Simulation summary

Formula; Space group; Case; Functional; Remark; Mean atomic volume [A^3/atom]; measured
SnGa4Zn3La2; P-4m2; -; r²SCAN; -; 21; -
CdPbSeTe; P4/nmm; at 2 GPa; r²SCAN; -; 28; -
Sc5As4S; I4/mmm; -; GGA-PBEsol; -; 19; -
B2 W0.5Mo0.5; -; +1% biaxial strain in the (001) plane; r²SCAN; -; 16; -
Ni47Ge16As; I4/mmm; -; r²SCAN; -; 11; -
ordered Ag2Te0.5S0.5; Imma; -; r²SCAN; -; 22; -
Ta8Ge; I4/mmm; -; GGA-PBEsol; -; 17; -
Ba2SiO4; Fddd; -; PBE0+SOC; -; 17; Ba2SiO4 (Pnma): volume = 15.84 Å³/atom (diffraction)
monoclinic CaC2-II; -; -; GGA-PBEsol; -; 16; CaC2 (P-1): volume = 16.32 Å³/atom (diffraction)
SiSSe; Cmmm; at 4 GPa; PET-MAD-S 1.6+D3(BJ) (machine-learned potential); -; 21; -
Nb2AlW12; I4/m; -; SevenNet-l3i5 (machine-learned potential); -; 16; -
SrCa2Zn; Cmcm; -; r²SCAN; -; 37; -
Rh4O3; P-4m2; -; r²SCAN; -; 12; -
Mo2WNbSi8; Pmmm; -; r²SCAN+SOC; -; 14; -
K2As2P; Fmmm; -; r²SCAN+rVV10; -; 30; -
In4AgCu3ZrHf3Mg4; R3m; -; r²SCAN; -; 19; -
SiPN3; Cc; -; r²SCAN; -; 11; -
InPd; Pm-3m; -; GGA-PBEsol; -; 17; -
KClF6; R-3; -; r²SCAN; doubtful: two programs disagree under PBEsol; 14; -
SnGa3Ni2La2; Cmmm; -; r²SCAN; -; 21; -
Sn2In2S3; C2/c; -; r²SCAN+rVV10; -; 25; -
SnTiZn2O6; R3; -; r²SCAN; -; 11; -
AgMgP; P4/nmm; -; HSE12; -; 18; -
U4CeO10; I4/mmm; -; r²SCAN+U; -; 14; -
SnSc2MgO6; R3; -; GGA-PBEsol; -; 11; -
NbTaCs8As2S6; P1; -; HSE06+D3; -; 35; -
NiLaBaSe3; Cmcm; -; r²SCAN+rVV10; -; 27; -
FeCaOS; P63mc; -; r²SCAN; -; 17; volume = 17.29 Å³/atom (293 K, diffraction)
InGe2SbTe5; P3m1; -; r²SCAN+rVV10; -; 30; -
CrHfC2; I41/amd; -; LDA; doubtful; 10; -
La3Ba5Sb6; P21; -; r²SCAN+rVV10; -; 37; -
Te3Se3; R3; -; r²SCANh; -; 33; -